{"compound": "BaB2C16", "space_group": "C2/m", "system": "(001) surface", "method": "DFT (r2SCAN)", "surface ionization energy [eV]": 2.0}
{"compound": "SrLaCoO4", "space_group": "No. 107", "method": "r²SCAN+U", "average Sr vibrational frequency ω_av [cm⁻¹]": 156, "average La vibrational frequency ω_av [cm⁻¹]": 143, "average Co vibrational frequency ω_av [cm⁻¹]": 320, "average O vibrational frequency ω_av [cm⁻¹]": 391}
{"compound": "Ga3AlSb2P2", "space_group": "No. 35", "method": "mBJ", "conduction-band effective mass [m₀]": 0.20}
{"compound": "Sn4SbTe2S", "space_group": "No. 10", "method": "r²SCAN+rVV10", "avg. Bader charge (Sn) [e]": 0.70, "avg. Bader charge (Sb) [e]": -0.50, "avg. Bader charge (Te) [e]": -0.64, "avg. Bader charge (S) [e]": -1.01}
{"compound": "SC16 gallium arsenide", "space_group": "No. 205", "method": "DFT (r2SCAN)", "cell volume per atom [Å3/atom]": 21, "expt.": "GaAs (F-43m): volume 22.59 Å³/atom (diffraction)"}
{"compound": "GeMo2N4", "space_group": "Cm", "method": "DFT (r2SCAN)", "remark": "the magnetic order is undecided", "largest local moment [μB]": 0.48, "magnetization [T]": 0.00, "Fermi-level spin polarization magnitude [%]": 0.00, "E(lowest non-FM order) − E(FM) [meV per magnetic atom]": -1}
{"compound": "YCu4Si3", "space_group": "No. 123", "method": "DFT (r2SCAN)", "incompressibility [GPa]": 127}
{"compound": "IrAu5Zn6", "space_group": "No. 12", "method": "DFT (r2SCAN)", "formation energy per atom [eV/atom]": -0.2}